Experimental results

compound	cell volume V (measured) [Å³]
K2Li14Zr3O14 (Immm, 66 atoms per cell, diffraction)	700
Y (β, bcc, Im-3m, 2 atoms per cell, 1751 K)	69